DFT results

monoclinic C16H12Cl4N2 (P21/c)
functional: r²SCAN+rVV10
energy above hull: 312 meV/atom
cohesive energy: 4.92 eV/atom
density: 1.61 g/cm³

monoclinic Ca2TeO5 (C2/c), conduction-band electrons
functional: HSE06 + SOC
highest power factor over relaxation time (300 K): 3.0 ×10¹⁰ W/(m K² s)
highest power factor over relaxation time (600 K): 8.0 ×10¹⁰ W/(m K² s)
highest power factor over relaxation time (900 K): 14 ×10¹⁰ W/(m K² s)

monoclinic Ca2CeThP4 (P2/m)
functional: r²SCAN+rVV10
bulk over shear modulus: 1.60
longitudinal sound speed: 5.30 km/s
transverse sound speed: 3.09 km/s
mean sound speed: 3.43 km/s
Debye temperature: 349 K
minimum lattice thermal conductivity: 0.75 W/(m K)

UPdAs2 (P4/nmm)
functional: r2SCAN meta-GGA
electrons per atom (filled shells, U 6d): 2.8
electrons per atom (filled shells, U 5f): 2.9
band centre from the Fermi level (filled shells, U 5f): -0.76 eV
electrons per atom (filled shells, Pd 4d): 9.2
band centre from the Fermi level (filled shells, Pd 4d): -3.13 eV
electrons per atom (filled shells, As 4s): 1.5

TiGe2/H-terminated diamond(100) Schottky junction
functional: r2SCAN meta-GGA
interface energy: 1.48 J/m²

orthorhombic MnFeGa (Pnma)
functional: DFT (PBEsol)
phonon-limited resistivity at 300 K: 24.0 μΩ cm

CuAu-ordered CuAlSe2 (P-4m2)
functional: r²SCAN and r²SCAN+rVV10
static dielectric constant: 8.6
measured: CuAlSe2 (I-42d): static permittivity = 8.28 (in the basal plane, polarised infrared reflectivity)

2H-WSe2 (P63/mmc), Cl on Se's site next to Re on W's site
functional: HSE06 hybrid DFT
remark: the donor level of Re_W is probably too deep
binding energy (positive if they attract) (Cl_Se(+1) + Re_W(+1) → Cl_Se–Re_W(+2)): -0.66 eV
binding energy (positive if they attract) (Cl_Se(+1) + Re_W(0) → Cl_Se–Re_W(+1)): 0.20 eV
binding energy (positive if they attract) (Cl_Se(0) + Re_W(0) → Cl_Se–Re_W(0)): 0.74 eV

TaMnFe2OsGe (Cmc21)
functional: r²SCAN+rVV10
largest atomic moment: 3.75 μB
magnetisation: 1.16 T
size of the spin polarisation at Fermi level: 13 %
lead of parallel spins over the best other order: 57 meV per magnetic atom

tetragonal RbTl2NpF8 (I-4m2)
functional: r2SCAN meta-GGA
volume: 18.9 Å³ per atom

tetragonal Ta5VCr2 (I4/mmm), +4.5% biaxial strain in the (110) plane
functional: r2SCAN meta-GGA
volume: 16.6 Å³ per atom

tetragonal MgZrN2 (I41/amd), at 300 K
functional: r2SCAN meta-GGA
median free path (heat carriers): 110 nm
median speed (heat carriers): 4.9 km/s
median lifetime (heat carriers): 14 ps

rhombohedral ordered Hg0.5Cd0.5O (R-3m)
functional: r²SCAN with HSE06 band edges
p type limit above valence band: 0.07 eV
n type limit below conduction band: -1.08 eV

cubic UO3 (Pm-3m), O vacancy (V_O)
functional: r²SCAN with HSE06 band edges
remark: further charges may be stable; The perfect crystal gains by a distortion that a defect or a carrier set off in another calculation, so it is probably unstable at 0 K, and these numbers are for the undistorted form
zero phonon line (hole capture at charge +1): 1.89 eV
relaxation energy (hole capture at charge +1): 0.57 eV
mean phonon energy (hole capture at charge +1): 151 meV
classical barrier to nonradiative capture (hole capture at charge +1): 0.78 eV
emission peak if radiative (hole capture at charge +1): 1.32 eV
emission width at 300 K (hole capture at charge +1): 0.69 eV

4H-SnSe2 (P63mc)
functional: r²SCAN+rVV10
electron effective mass: 0.31 electron masses
measured: SnSe2 (P-3m1): electron mass = 0.4 m_e (single crystal, effective mass, n-type, uncertainty 0.2)

Co on Ga2AsSb(110)
functional: r²SCAN with HSE06 band edges
remark: this method failed a lab check: a barrier's change between two contacts on one III–V crystal; this method failed a lab check: a barrier's change between two nitrides or other such compounds on Si or Ge
electron barrier: 0.13 eV
hole barrier: 0.28 eV

LiNbO3-type FeScO3 (R3c)
functional: HSE06 hybrid DFT
calculated band gap: 3.99 eV

rhombohedral Y8C3OS4 (R-3m)
functional: r2SCAN meta-GGA
field gradient Vzz (C): -0.33 ×10²¹ V/m²
field gradient's asymmetry (C): 0.45
field gradient Vzz (O): -0.02 ×10²¹ V/m²

alpha-Al2O3 (R-3c), substitutional Cr on the Al site (Cr_Al), in the growth that favours it most
functional: r²SCAN with HSE06 band edges
remark: further charges may be stable
formation energy with Fermi level in mid gap: 0.29 eV

monoclinic KNiAl2(PO4)3·2H2O (C2/c), at 300 K
functional: r²SCAN+U
frequency below which heat is carried in 100 nm grains (90%): 380 cm-1

monoclinic Ca2YMoO6 (C2/m)
functional: r²SCAN+U
magnetic moment: 0.00 μB per atom

orthorhombic RbAgMgSe2 (Cmme)
functional: r2SCAN meta-GGA
r2SCAN gap without the coupling: 2.40 eV

SrCaSiS4 (Ama2)
functional: r2SCAN meta-GGA
electrons per atom (filled shells, Si 3p): 2.2
electrons per atom (filled shells, S 3p): 5.0
band centre from the valence band top (filled shells, S 3p): -1.66 eV

Sr2Au4In2Al (I4/mmm)
functional: r2SCAN meta-GGA
states at the Fermi level: 0.36 per eV per atom

Ba2ZnSi2O7 (C2/c)
functional: r²SCAN + SOC
r2SCAN gap with the coupling: 4.77 eV

monoclinic Pd4Pt3Cu2 (C2/m)
functional: r2SCAN meta-GGA
permittivity at 633 nm (ε1): -15
permittivity at 633 nm (ε2): 21

rhombohedral Y8Ge3AsTe4 (R-3m)
functional: r²SCAN+rVV10
unscreened plasma energy of free electrons: 2.72 eV
least unscreened plasma energy over polarisations: 2.53 eV
lowest plasmon: 0.72 eV
width of clear window above plasmon: 0.06 eV
sunlight absorbed by an opaque piece: 64 %
daylight through a 10 nm film: 40 %

monoclinic C8H6BrNS2 (P21)
functional: r²SCAN+rVV10
elastic constant (C44): 1.8 GPa
elastic constant (C55): 7.8 GPa
elastic constant (C66): 6.1 GPa
elastic constant (C15): -2.4 GPa
elastic constant (C25): 2.0 GPa
elastic constant (C35): 1.1 GPa

tetragonal Ta4NiIr (I422), 193Ir Mössbauer spectrum
functional: r2SCAN meta-GGA
isomer shift against Ir metal (Ir): 2.69 mm/s

trigonal Ba3ZnNb2O9 (P-3m1), interstitial H (H_i)
functional: r²SCAN with HSE06 band edges
unpaired electrons (charge +1): 0.00
unpaired electrons (charge 0): 1
unpaired electrons (charge -1): 0.00

orthorhombic Ca3Pd4Zn4 (Immm)
functional: r2SCAN meta-GGA
plasma frequency: 4.53 eV
rms Fermi velocity: 6.52 ×10⁵ m/s
resistivity times mean free path: 16.9 ×10⁻¹⁶ Ω m²
lowest plasma frequency: 3.92 eV
highest plasma frequency: 4.95 eV
resistivity times mean free path along best axis: 14.0 ×10⁻¹⁶ Ω m²

orthorhombic ZrVP (Pnma)
functional: r2SCAN meta-GGA
rms displacement along one axis at 298 K (Zr): 0.055 Å
rms displacement along one axis at 298 K (V): 0.058 Å
rms displacement along one axis at 298 K (P): 0.061 Å